{"compound": "As1 Cu3 F6 O2", "space_group": "C2/m", "method": "HSE06 hybrid DFT", "calculated smallest direct gap [eV]": 0.46}
{"compound": "Br25 Na1 Tc12", "space_group": "P-1", "method": "HSE06 hybrid DFT", "calculated smallest direct gap [eV]": 1.75, "bandgap calculated with spin–orbit coupling (SOC) [eV]": 1.73}
{"compound": "barium zincate", "space_group": "Cmcm", "method": "HSE06 hybrid DFT", "calculated smallest direct gap [eV]": 3.87, "bandgap calculated with spin–orbit coupling (SOC) [eV]": 3.87}
{"compound": "RbBa2PuO6", "space_group": "P21/c", "method": "HSE06 hybrid DFT", "calculated smallest direct gap [eV]": 3.44}
{"compound": "β-Sr2SiO4", "space_group": "P21/c", "method": "HSE06 hybrid DFT", "calculated smallest direct gap [eV]": 6.37}
{"compound": "Al2 Ca1 O6 Si1", "space_group": "P2/c", "method": "HSE06 hybrid DFT", "calculated smallest direct gap [eV]": 6.60, "bandgap calculated with spin–orbit coupling (SOC) [eV]": 6.61}
{"compound": "F8 K3 Ni1 Tl3", "space_group": "R-3m", "method": "HSE06 hybrid DFT", "calculated smallest direct gap [eV]": 4.48, "bandgap calculated with spin–orbit coupling (SOC) [eV]": 4.23}
{"compound": "LiI", "space_group": "Fm-3m", "method": "HSE06 hybrid DFT", "calculated smallest direct gap [eV]": 5.38, "experiment": "band gap = 6.4 eV"}
{"compound": "F6 Li1 Pt1 Tl1", "space_group": "P-31c", "method": "r2SCAN meta-GGA", "calculated smallest direct gap [eV]": 2.89, "bandgap calculated with spin–orbit coupling (SOC) [eV]": 2.79}
{"compound": "Bi2 F8 Ni1", "space_group": "C2/m", "method": "HSE06 hybrid DFT", "calculated smallest direct gap [eV]": 5.50, "bandgap calculated with spin–orbit coupling (SOC) [eV]": 5.19}
{"compound": "Ag4 Cd1 Ge2 S7", "space_group": "Cc", "method": "HSE06 hybrid DFT", "calculated smallest direct gap [eV]": 1.90, "bandgap calculated with spin–orbit coupling (SOC) [eV]": 1.84}
{"compound": "K6 Mn1 Se4", "space_group": "P63mc", "method": "HSE06 hybrid DFT", "calculated smallest direct gap [eV]": 2.53}